Cu2MgMn3O8 (space group P4332) by r2SCAN meta-GGA => magnetic moment per atom 0.64 μB per atom [measured: CuMg0.5Mn1.5O4 (alloy, spinel, Fd-3m): saturation moment per atom 0.546 μB (4.2 K, treated at 700 C in N2, cooled very slowly)]
LuMg2MnH8 (space group P-3m1) by r2SCAN+SOC => spin splitting of the valence band 0.00 meV, spin-splitting parameter α of the valence band 0.00 eV Å, conduction band spin-splitting energy 0.00 meV, spin-splitting coefficient α for conduction electrons 0.00 eV Å
ScFeIr (space group Imma) by r2SCAN meta-GGA => unscreened plasma frequency 4.05 eV, √⟨v_F²⟩ 4.28 ×10⁵ m/s, bulk resistivity × electron mean free path 13.5 ×10⁻¹⁶ Ω m², minimum plasma frequency 3.91 eV, largest principal value of ω_p 4.28 eV, resistivity scaling figure of merit ρλ for the best axis 11.3 ×10⁻¹⁶ Ω m²
Sr2Fe2Sn2N (space group C2/m) by r2SCAN meta-GGA => shear elastic modulus 34 GPa, modulus of elasticity 85 GPa
niobium tetrafluoride (NbF4) (space group I4/mmm), evaluated at temperature T = 300 K by r2SCAN+rVV10 => median velocity of phonons carrying heat along the worst-conducting direction 1.7 km s⁻¹, median τ of heat-carrying phonons along the direction of lowest κ 0.96 ps
Na3Os5Pb2 (space group P-3m1) by r2SCAN meta-GGA => maximum atomic magnetic moment μ_max 1.13 μ_B, net magnetization 0.00 T, abs((N_↑ − N_↓)/(N_↑ + N_↓)) at E_F 0.00 %, energy of the lowest non-ferromagnetic order relative to the ferromagnetic state -10 meV per magnetic atom
Mg3LaAl8 (space group P3m1) by WC => electronic DOS in a window of about ±0.4 eV centered on the Fermi energy 0.424 states/eV per atom
CsRbS2 (space group Imm2) by HSE06 hybrid DFT => atomic volume 40.8 Å³/atom
HfRhSn (space group P-62m) by r2SCAN meta-GGA => elastic constant C11 251 GPa, elastic constant C12 129 GPa, elastic constant C13 138 GPa, elastic constant C33 176 GPa, elastic constant C44 85.6 GPa
Y6SbP2S3 (space group C2/m) by r2SCAN meta-GGA => elastic constant C11 185 GPa, elastic constant C12 31.7 GPa, elastic constant C13 34.7 GPa, elastic constant C22 158 GPa, elastic constant C23 68.6 GPa, elastic constant C33 151 GPa
silver indium diselenide (AgInSe2) (space group Pna2_1), valence-band holes by HSE06+SOC => (PF/τ)_max (300 K, abs(S) ≥ 100 μV/K) 5.0 ×10¹⁰ W/(m K² s)
(211)-oriented Cu2ScO4 surface (space group I4_1/a), O-terminated, with O and ScO beneath, from the bulk band edges by r2SCAN meta-GGA => surface EA 5.26 eV
VMoF6 (space group R-3) by HSE06 hybrid DFT => maximum absolute local magnetic moment on Mo (atomic-sphere integration) 1.76 μ_B, maximum absolute local magnetic moment on V (atomic-sphere integration) 1.58 μ_B
(11-2)-oriented Bi23AuTe24Se24 surface (space group Cm) by r2SCAN+rVV10 => surface formation energy 0.38 J/m^2
K2NiPuO6 (space group I4/mmm) by r2SCAN+U => m_e* in the ab plane 2.1 m_e
β-Ge3N4 (space group P63/m), (0001) surface, 7.7 Å film by PET-OMat-S (machine-learned potential) => surface formation energy 1.95 J/m^2
Ag2CdGeTe2Se2 (space group Fmm2) by HSE06+SOC => minimum electron effective mass m*_e,min over all directions 0.095 m_e, electron effective mass along the heaviest direction 0.10 m_e, density-of-states mass of conduction electrons 0.084 m_e, effective density of states at the conduction band edge at 300 K 6.1e+17 cm⁻³, hole mass 0.32 m_e, hole effective mass along the lightest direction 0.14 m_e
SrAu5 (space group P6/mmm) by r2SCAN meta-GGA => plasma frequency along the a axis 5.1 eV, Drude plasma energy ħω_p in the c direction 8.1 eV
Zr6PtSn (space group Pm-3) by PET-OMAD-S (machine-learned potential) => minimum optical phonon frequency ω_min at the Γ point (imaginary modes negative) 87.21 1/cm
Ti2B (space group R-3m) by HSE06 hybrid DFT (remark: without LO-TO splitting) => highest Γ-point phonon frequency 566 1/cm
TaTeSe (space group P2_1/m) by r2SCAN+rVV10 => volume-normalized absorption cross section of a small nanosphere in water (400–700 nm) 19 μm²/μm³, volume-normalized absorption cross section of a small nanosphere in water (700–1350 nm) 7.8 μm²/μm³
Hf4Ir3Cu (space group I4/mmm) by r2SCAN meta-GGA => formation energy -0.81 eV per atom
Nowotny–Juza LiMgAs by r2SCAN meta-GGA => position of the strongest Raman peak 327 1/cm, area percentage of the strongest Raman peak 93, Raman efficiency of the strongest peak 140 ×10⁻⁹ per cm per sr, spectrally integrated Raman efficiency (all bands) 150 ×10⁻⁹ per cm per sr, average ion-clamped dielectric constant 6.81
monoclinic zirconium oxide, F-Hf pair (F_{i}–Hf_{Zr}) by HSE06 hybrid DFT (remark: Hf_Zr–F_i(+1) can rearrange into a lower defect; Hf_Zr–F_i can rearrange into a lower defect; shallow levels aren't counted) => q_max (most positive stable charge) 1 e
Ba2FeGe2O7 (space group P-421m) by r2SCAN+U and HSE06 => maximum longitudinal piezoelectric stress coefficient 0.07 C/m², maximum d_33 over all directions 1.3 pC/N, maximum shear piezoelectric coefficient d 4.2 pC/N, hydrostatic d coefficient magnitude 0.0 pC/N, highest longitudinal piezoelectric coefficient g 15.4 mV m/N, maximum k_t² 0.0 %
lithium hexafluorostannate (Li2SnF6) (space group R3) by PET-MAD-S 1.6 (machine-learned potential) => formation energy -2.96 eV per atom
Cu2MgGeTe4 (space group I-42m) by r2SCAN+rVV10 and r2SCAN => strongest IR peak position 242 1/cm, I_IR of the strongest band 499 km/mol, infrared intensity sum 1019 km/mol, highest polar LO phonon frequency 274 1/cm
sodium orthotitanate (Na4TiO4) (space group Cmcm) by HSE06 hybrid DFT => computed minimum direct energy gap 4.87 eV
Ba2WO5 (space group Pnma), +1% strain applied along the [001] axis by r2SCAN meta-GGA => strain energy E_s 0.609 meV atom⁻¹, axial stress under uniaxial loading (tensile positive) 1.238 GPa
LaMgAu2Zn (space group I-4m2) by r2SCAN meta-GGA => number of electrons in occupied 5d states per La atom 2.3, mean energy of the filled lanthanum 5d states measured from the Fermi level -2.48 eV, number of electrons in occupied 4f states per La atom 0.2, mean energy of the filled lanthanum 4f states measured from the Fermi level -2.11 eV, number of electrons in occupied 5d states per Au atom 9.7, mean energy of the filled gold 5d states measured from the Fermi level -5.06 eV
Cs18Ti4O17 (space group P-1), pH: 7 by a Pourbaix diagram (r2SCAN, with tabulated energies of ions and oxides) => ΔG_pbx (pH 7, 1.23 V) 0.87 eV per atom, dissolved plus gaseous atom fraction on an O- and H-free basis (pH = 7, E = 1.23 V) 82 %, volume of oxygen-bearing solid decomposition products relative to the original volume at 1.23 V and pH 7 0.1
RaMn2Sb2 (space group I4/mmm) by r2SCAN+rVV10 => formation energy -0.71 eV per atom